DFT results

| Crystal | Space group | Case | Functional | Remark | Result | lab value |
|---|---|---|---|---|---|---|
| powellite (calcium molybdenum oxide) | - | - | r2SCAN | - | volume per atom 13.0 Å3/atom | volume = 12.98 Å³/atom (diffraction) |
| rock-salt lead monosulfide | - | - | HSE06 | - | calculated bandgap energy 0.80 eV | band gap = 0.4 eV (bulk) |
| non-crystalline TiO (atomic ratio Ti:O = 33.3:66.7) | - | titanium-site rhenium, site-averaged | HSE06 | this method missed its lab check; a learned potential made the glass | vertical trap level above the valence band edge for q = +1 → +2 1.63 eV; vertical charge transition level below the CBM, charge +1 to +2 2.61 eV; vertical trap level above the valence band edge for q = 0 → +1 2.01 eV; vertical charge transition level below the CBM, charge 0 to +1 2.23 eV | - |
| GaVF₃ | #221 | - | r²SCAN+U | - | hydrostatic pressure coefficient of the energy gap -28.2 meV/GPa; calculated bandgap volume deformation potential α_V 2.27 eV; calculated hydrostatic deformation potential of the lowest direct gap (dE/d ln V) 2.27 eV; volume scaling exponent of the magnetic moment 0.10; bulk modulus B 80.3 GPa | - |
| CuSeO₄ (cupric selenate) | #11 | - | r2SCAN | - | energy separation to the next valence band of the same spin 0.04 eV | - |
| C4H21NO6 | P21/m | at 0.5 GPa | rVV10 | doubtful: two programs disagree under rVV10 | reciprocal of the direction-averaged inverse hole effective mass 4.323 mₑ | - |
| LiEuSn | #62 | - | r2SCAN | - | net magnetic moment μ 0.00 Bohr magnetons per atom | - |
| ZrTlAl₂ | #123 | - | PBEsol | without LO-TO splitting | ω_max(Γ) 275 cm⁻¹ | - |
| ordered Zr₀.₅Ti₀.₅Ta₀.₅Nb₀.₅ | #216 | - | r2SCAN | - | ratio of absorption cross-section to particle volume for a small sphere suspended in water at wavelengths of 400 to 700 nm 16 μm²/μm³; ratio of absorption cross-section to particle volume for a small sphere suspended in water at wavelengths of 700 to 1350 nm 5.0 μm²/μm³ | - |
| Y₂Co₂SiC | #71 | - | r2SCAN | The state that began with all its spins parallel has moments of quite other sizes, and lies 34 meV per spin above this order in r2SCAN, which is far less than in the model. So its spins don't follow the model, and none of these values can be relied on | antiferromagnetic-to-paramagnetic transition temperature 331 K; magnetic transition temperature (MFA) 524 K; width of the magnon spectrum 523 meV | - |
| CaMg₂Sb₂ | #164 | uniaxial strain ∥ [112̄0]: +1.5% | PBEsol | - | volume per atom 28.1 Å3/atom | unstrained CaMg2Sb2 (P-3m1): volume = 28.51 Å³/atom (diffraction) |
| ordered Cd₀.₂₅Zn₀.₇₅O | #31 | zinc-site nickel, Wyckoff position 2a (0, 0.82, 0.5) | r²SCAN with HSE06 band edges | further charges may be stable | (+1/0) charge transition level above the VBM 1.42 eV; (+1/0) charge transition level below the CBM 0.57 eV | - |
| BaAl₂Zr₂O₈ | #147 | - | G0W0+BSE | - | binding energy E_b of the lowest-energy direct exciton 0.971 eV; refractive index at 589 nm including excitonic effects 1.789 | - |
| Zn₇O₂(AsO₆)(AsO₄) | #74 | - | r²SCAN with spin–orbit coupling | - | r2SCAN E_g w/ SOC 1.39 eV | - |
| Ta₄CuGe | #97 | - | r2SCAN | - | avg. Bader vol. (Ta) 16.6 Å^3; avg. Bader vol. (Cu) 14.4 Å^3; avg. Bader vol. (Ge) 17.1 Å^3 | - |
| Ca₃Tl₅ | #63 | - | r2SCAN | - | ε_2^inter(3 eV) 6.4; ε_2^inter(5 eV) 4.4 | - |
| C₁₀H₁₈O₄ | #2 | - | HSE06 | - | calculated smallest direct band-gap energy E_g,dir 6.74 eV; bandgap calculated with spin–orbit coupling (SOC) 6.68 eV | - |
| IrZnB | #11 | - | r2SCAN | - | (ρλ)_max (worst transport axis) 29.7 ×10⁻¹⁶ Ω m² | - |
| Ni₄Rh₄Pt | #139 | - | r2SCAN | - | reflectance at a wavelength of 450 nm 70 %; reflectance at a wavelength of 550 nm 72 %; reflectance at a wavelength of 633 nm 72 %; reflectance at a wavelength of 650 nm 72 % | - |
| Fe₃NiB₂ | #42 | - | r2SCAN | - | elastic tensor component C44 135 GPa; elastic tensor component C55 156 GPa; elastic tensor component C66 139 GPa | - |
| ordered HgGeAs₁.₅P₀.₅ | #5 | - | r²SCAN+rVV10 | - | shear modulus μ 32.7 GPa; E 84.4 GPa; negative ratio of transverse to axial strain 0.29; ρ 6.86 g cm⁻³; bulk modulus B 66.8 GPa; universal anisotropy index A^U 0.70 | - |
| SrPdAg₄ | #187 | - | r2SCAN | - | bulk modulus K 80 GPa | - |
| HgZn2S3 | Fdd2 | holes | r²SCAN with spin–orbit coupling | - | S at carrier concentration 1e+18 cm⁻³ and T = 300 K 579 μV/K; S at carrier concentration 1e+19 cm⁻³ and T = 300 K 382 μV/K; S at carrier concentration 1e+20 cm⁻³ and T = 300 K 199 μV/K; S at carrier concentration 1e+21 cm⁻³ and T = 300 K 61 μV/K | - |
| Nd4Pd3Ga | Pmm2 | - | r2SCAN | - | bulk modulus K 73 GPa | - |
| BaMgOS | #186 | at the lattice parameters of BaCdOS | PBEsol | - | minimum optical phonon frequency ω_min at the Γ point (imaginary modes negative) 43.98 cm⁻¹; average electronic part of the relative permittivity 4.122; mean long-wavelength refractive index 2.030; birefringence (n_e − n_o) -0.097 | - |
| Ca₂Ni₄GaP₃ | #115 | - | r2SCAN | - | density of states at the Fermi energy 0.57 per eV per atom | - |
| MgWTe₃O₁₂ | #3 | - | r2SCAN | - | number of 2p electrons per oxygen atom in filled states 4.9; occupied O 2p band centre relative to the VBM -3.54 eV | - |
| Rb₃InO₃ | #12 | - | r2SCAN | - | number of 2p electrons per oxygen atom in filled states 5.2; occupied O 2p band centre relative to the VBM -0.76 eV | - |
| YLu₂Au₃ | #123 | at the lattice parameters of YSc₂Au₃ | r2SCAN | - | D(E) averaged from about 0.2 eV below to about 0.2 eV above E_F 0.460 states/eV per atom | - |
| Nb₃Mn₇FeIn | #156 | - | r2SCAN | - | maximum magnetic moment on an individual atom 3.00 μB; saturation magnetic polarisation J_s 0.00 T; modulus of the electron spin polarization P(E_F) 0.00 % | - |
| ordered Rb₀.₅K₀.₅PbCl₃ | #38 | - | r²SCAN+rVV10 | - | energy above hull (E_hull) 63 meV atom⁻¹; cohesive energy 3.34 eV per atom; ρ 3.77 g cm⁻³; E_form (SOC) -1.692 eV per atom | - |
| B-type dysprosium sesquioxide | - | oxygen-site fluorine, most favourable growth environment for this defect, position 4i, (x, y, z) = (0.03, 0, 0.66) | r²SCAN with HSE06 band edges | further charges may be stable | defect formation energy of the +1 charge state for E_F at the valence band edge -4.01 eV; defect formation energy of the -1 charge state for E_F at the valence band edge 6.57 eV | - |